Reported measurements

V3Hg (A15, Pm-3n, 8 atoms per cell) was studied experimentally, and its unit cell volume equals 120.6 Å³.
Mo5Si3 (Mn5Si3 type, P63/mcm, Z = 2, stabilised with traces of carbon) was studied experimentally, and its unit cell volume equals 228.5 Å³.
As measured, TaCu3Se4 (P-43m, 8 atoms per cell, powder, X-ray diffraction) is found to have a unit cell volume of 181.6 Å³.
Cr3Si (Pm-3n, Z = 2) was studied experimentally, and its unit cell volume equals 94.82 Å³.
As measured, Pt (fcc, Fm-3m, 4 atoms per cell, 293 K) is found to have a unit cell volume of 60.74 Å³.
As measured, Ba2CeIrO6 (Fm-3m, 40 atoms per cell, powder, 4 K, neutron Rietveld) is found to have a unit cell volume of 595.4 Å³.
Zr2Mn3Ni (alloy, P63/mmc, 12 atoms per cell, powder XRD) was studied experimentally, and its unit cell volume equals 177 Å³.
As measured, LuP3O9 (Cc, 156 atoms per cell, 293 K, diffraction) is found to have a unit cell volume of 2213 Å³.